orthorhombic Ba4Mn2O7 (barium manganese oxide) (Cmce) was studied in r2SCAN+U, where its highest phonon frequency ω_max equals 614 cm-1, its frequency of the highest longitudinal optical (LO) mode at the Γ point equals 614 cm-1, its phonon band centre equals 262 cm-1, its TD derived from the average phonon frequency equals 503 K, its max. phononic bandgap width equals 0 cm-1 and its zero-point energy equals 48.7 meV atom⁻¹.
Within r2SCAN+rVV10, cubic intermetallic CsRb2Bi (Fm-3m) is found to have a highest phonon frequency ω_max of 86 cm-1, a frequency of the highest longitudinal optical (LO) mode at the Γ point of 83 cm-1, a phonon band centre of 55 cm-1, a TD derived from the average phonon frequency of 105 K, a max. phononic bandgap width of 0 cm-1 and a zero-point energy of 10.1 meV atom⁻¹.
Ca2Y3Si3O13 (P63/m) was studied in r²SCAN (remark: has imaginary modes; may be too low, without LO-TO splitting), where its highest phonon frequency ω_max equals 1017 cm-1.
Within r²SCAN, orthorhombic PtCuY2Ba2O8 (Pnma) is found to have a highest phonon frequency ω_max of 683 cm-1, a frequency of the highest longitudinal optical (LO) mode at the Γ point of 681 cm-1, a phonon band centre of 290 cm-1, a TD derived from the average phonon frequency of 557 K, a max. phononic bandgap width of 14 cm-1 and a zero-point energy of 54.0 meV atom⁻¹.
CsLuSe2 (R-3m) was studied in r2SCAN+rVV10, where its highest phonon frequency ω_max equals 202 cm-1, its frequency of the highest longitudinal optical (LO) mode at the Γ point equals 202 cm-1, its phonon band centre equals 109 cm-1, its TD derived from the average phonon frequency equals 209 K, its max. phononic bandgap width equals 11 cm-1 and its zero-point energy equals 20.2 meV atom⁻¹.
Within r2SCAN+rVV10, orthorhombic Al3Te3I (Pnma) is found to have a highest phonon frequency ω_max of 432 cm-1, a phonon band centre of 171 cm-1, a TD derived from the average phonon frequency of 329 K, a max. phononic bandgap width of 59 cm-1, a zero-point energy of 31.9 meV atom⁻¹ and a cV(298 K) of 0.273 J/g·K.
trigonal dichromium trisulfide was studied in r²SCAN (remark: may be too low, without LO-TO splitting), where its highest phonon frequency ω_max equals 393 cm-1.
Within r2SCAN+U, monoclinic AgZnNiF6 (silver zinc nickel fluoride) (C2/c) is found to have a highest phonon frequency ω_max of 492 cm-1, a frequency of the highest longitudinal optical (LO) mode at the Γ point of 492 cm-1, a phonon band centre of 253 cm-1, a TD derived from the average phonon frequency of 486 K, a max. phononic bandgap width of 0 cm-1 and a zero-point energy of 47.1 meV atom⁻¹.
Within r²SCAN, rock-salt TiN (Fm-3m) is found to have a highest phonon frequency ω_max of 601 cm-1, a phonon band centre of 393 cm-1, a TD derived from the average phonon frequency of 755 K, a max. phononic bandgap width of 209 cm-1, a zero-point energy of 73.2 meV atom⁻¹ and a cV(298 K) of 0.592 J/g·K. When it is measured, the Debye temperature is 650 K.
Within r²SCAN, MgHf3N4 (Pm-3m) is found to have a highest phonon frequency ω_max of 613 cm-1, a phonon band centre of 350 cm-1, a TD derived from the average phonon frequency of 672 K, a max. phononic bandgap width of 105 cm-1, a zero-point energy of 65.2 meV atom⁻¹ and a cV(298 K) of 0.249 J/g·K.
Within r2SCAN+rVV10, tetragonal ZnBr2 (zinc(II) bromide) (I41/acd) is found to have a highest phonon frequency ω_max of 243 cm-1, a frequency of the highest longitudinal optical (LO) mode at the Γ point of 243 cm-1, a phonon band centre of 125 cm-1, a TD derived from the average phonon frequency of 239 K, a max. phononic bandgap width of 59 cm-1 and a zero-point energy of 23.2 meV atom⁻¹.
orthorhombic GaCuSeS (I212121) was studied in r²SCAN, where its highest phonon frequency ω_max equals 354 cm-1, its frequency of the highest longitudinal optical (LO) mode at the Γ point equals 354 cm-1, its phonon band centre equals 185 cm-1, its TD derived from the average phonon frequency equals 355 K, its max. phononic bandgap width equals 19 cm-1 and its zero-point energy equals 34.4 meV atom⁻¹.
olivine iron(III) phosphate (Pnma) was studied in r2SCAN+U, where its highest phonon frequency ω_max equals 1232 cm-1, its frequency of the highest longitudinal optical (LO) mode at the Γ point equals 1232 cm-1, its phonon band centre equals 492 cm-1, its TD derived from the average phonon frequency equals 945 K, its max. phononic bandgap width equals 217 cm-1 and its zero-point energy equals 91.6 meV atom⁻¹.
Within r²SCAN, tetragonal CaPtAs (calcium platinum arsenide) (I41md) is found to have a highest phonon frequency ω_max of 253 cm-1, a phonon band centre of 136 cm-1, a TD derived from the average phonon frequency of 261 K, a max. phononic bandgap width of 44 cm-1, a zero-point energy of 25.3 meV atom⁻¹ and a cV(298 K) of 0.231 J/g·K. In the lab, it shows a Debye temperature of 260 K (tetragonal noncentrosymmetric CaPtAs type, single crystal, calorimetric, low-temperature specific heat).
Within r²SCAN, BaZn2Si2O7 (Cmcm) is found to have a highest phonon frequency ω_max of 1064 cm-1, a frequency of the highest longitudinal optical (LO) mode at the Γ point of 1064 cm-1, a phonon band centre of 420 cm-1, a TD derived from the average phonon frequency of 806 K, a max. phononic bandgap width of 161 cm-1 and a zero-point energy of 78.1 meV atom⁻¹.
Within r2SCAN+rVV10, orthorhombic Cs3RhO3 (cesium rhodium oxide) (Cmcm) is found to have a highest phonon frequency ω_max of 722 cm-1, a frequency of the highest longitudinal optical (LO) mode at the Γ point of 722 cm-1, a phonon band centre of 201 cm-1, a TD derived from the average phonon frequency of 386 K, a max. phononic bandgap width of 364 cm-1 and a zero-point energy of 37.4 meV atom⁻¹.